{"formula": "ZnNa2SiTe4", "sg": "#82", "xc": "hybrid DFT (HSE06)", "formation energy [eV per atom]": -0.61}
{"formula": "GaCd2CuSe4", "sg": "#121", "xc": "r²SCAN+rVV10", "density [g/cm³]": 5.64, "energy above competing phases [meV/atom]": 21, "cohesive energy [eV/atom]": 3.19}
{"formula": "double perovskite TaYSr2O6", "case": "r2SCAN-D4 optimized structure", "xc": "DFT (r2SCAN)", "electronic permittivity": 4.04}
{"formula": "diamond (C)", "case": "nearest-neighbor V_C–H_i pair", "xc": "hybrid DFT (HSE06)", "binding energy (positive if they attract) (Fermi level at the valence band's top) [eV]": 4.13, "binding energy (positive if they attract) (Fermi level at mid-gap) [eV]": 6.03, "binding energy (positive if they attract) (between neutral defects) [eV]": 6.15}
{"formula": "Nb3YS6", "sg": "#193", "case": "(10-11) surface plane, a half-occupied layer of Nb termination above S, S, Nb, S and Y, from the bulk band edges", "xc": "DFT (r2SCAN)", "surface electron affinity [eV]": 3.72}
{"formula": "Cu3CaSe3", "sg": "#148", "xc": "hybrid DFT (HSE06)", "theoretical band gap [eV]": 0.00}
{"formula": "FeMoSi", "sg": "#216", "xc": "DFT (r2SCAN)", "states at the Fermi level per eV per atom of its element (Mo 4d)": 0.023, "states at the Fermi level per eV per atom of its element (Fe 3d)": 0.070, "states at the Fermi level per eV per atom of its element (Si 3p)": 0.010}
{"formula": "α-Fe2O3", "sg": "R-3c", "xc": "vdW-DF3-opt2", "spin moment of Fe [μB]": 3.21, "lab value": "ordered moment 4.9 μB (hematite, for Fe, bulk)"}
{"formula": "IrBaAs", "sg": "#198", "xc": "r²SCAN+rVV10", "volume [Å³ per atom]": 24.7}
{"formula": "RuNa2I6", "sg": "#148", "xc": "hybrid DFT (HSE06)", "theoretical band gap [eV]": 0.82}
{"formula": "ZnCd2Se3", "sg": "#44", "xc": "hybrid DFT (HSE06)", "theoretical band gap [eV]": 1.70, "lab value": "ZnCd2Se3 (alloy, P63mc): band gap 1.99 eV (295 K, photoluminescence)"}
{"formula": "Ga4GeS7", "sg": "Pc", "case": "(010) surface, ending in GaS over Ge, from the bulk band edges", "xc": "hybrid DFT (HSE06)", "surface electron affinity [eV]": 3.30}
{"formula": "AlIn2Pd4Ca", "sg": "#166", "xc": "DFT (r2SCAN)", "wavelength (dip in reflectance) [nm]": 450, "reflectance (dip in reflectance) [%]": 35}
{"formula": "YbUB2O6", "sg": "#148", "xc": "r²SCAN+U", "states at the Fermi level [per eV per atom]": 0.92}
{"formula": "AgSb3S6", "sg": "#11", "xc": "DFT (r2SCAN)", "states at the Fermi level per eV per atom of its element (Ag 4d)": 0.31, "states at the Fermi level per eV per atom of its element (Sb 5s)": 0.20, "states at the Fermi level per eV per atom of its element (Sb 5p)": 0.095, "states at the Fermi level per eV per atom of its element (S 3p)": 0.47}
{"formula": "Ni2P3O10", "sg": "P21/m", "xc": "r²SCAN+U", "electron density of states mass [m_e]": 11, "effective density of conduction states at 300 K [per cm³]": 9.3e+20, "distance to the next conduction band of its spin [eV]": 0.00, "hole mass [m_e]": 8.4, "hole density of states mass [m_e]": 10, "effective density of valence states at 300 K [per cm³]": 7.9e+20}
{"formula": "PtI2Cl2", "sg": "#65", "xc": "r²SCAN+rVV10", "volume [Å³ per atom]": 27.8}
{"formula": "CoFe3Nb2", "sg": "#194", "case": "pressurized to 12 GPa", "xc": "DFT (PBEsol)", "lattice constant a [Å]": 4.620, "lattice constant c [Å]": 7.670, "density [g/cm³]": 9.657, "mean distance to the nearest neighbour [Å]": 2.428, "shortest distance from Co to its first shell of neighbours [Å]": 2.350, "longest distance from Co to its first shell of neighbours [Å]": 2.350}
{"formula": "KNa2BiBr6", "sg": "R3", "case": "-0.8% biaxial strain in the (0001) plane", "xc": "HISS", "theoretical smallest direct gap [eV]": 4.961, "energy relative to the unstrained cell [meV/atom]": 0.325, "mean in-plane stress, positive in tension [GPa]": -0.192}
{"formula": "Cu3Ag4F10", "sg": "#139", "case": "(103) surface plane, F termination above Ag, F and CuF", "xc": "DFT (r2SCAN)", "work function [eV]": 5.72}
{"formula": "Hf2ON2", "sg": "P1", "case": "C on O's site, site 1a at 0.22 0.74 0.21, in the growth that favours it most", "xc": "r²SCAN with HSE06 band edges", "remark": "further charges may be stable", "formation energy with Fermi level at valence band top (charge +4) [eV]": -2.30, "formation energy with Fermi level at valence band top (charge +3) [eV]": -0.42, "formation energy with Fermi level at valence band top (charge +2) [eV]": 1.04, "formation energy with Fermi level at valence band top (charge +1) [eV]": 2.43, "formation energy with Fermi level at valence band top (charge 0) [eV]": 4.05, "formation energy with Fermi level at valence band top (charge -1) [eV]": 5.15}
{"formula": "Hg3S2I2", "sg": "#74", "xc": "r²SCAN+rVV10", "gap slope with pressure [meV/GPa]": 12.3, "theoretical gap slope with log volume [eV]": -0.28, "theoretical least direct gap slope with log volume [eV]": -0.17, "hydrostatic bulk modulus [GPa]": 22.4}
{"formula": "Zn15Pd2Ca2", "sg": "#166", "xc": "DFT (r2SCAN)", "shear modulus [GPa]": 43.9, "Young's modulus [GPa]": 113, "Poisson ratio": 0.28, "density [g/cm³]": 7.05, "hydrostatic bulk modulus [GPa]": 86.5, "universal anisotropy index": 0.21}
{"formula": "CdHf5Si4", "sg": "#74", "case": "pair in the far arrangement", "xc": "DFT-LDA", "density of states within about 0.4 eV of the Fermi level [states/eV per atom]": 0.538}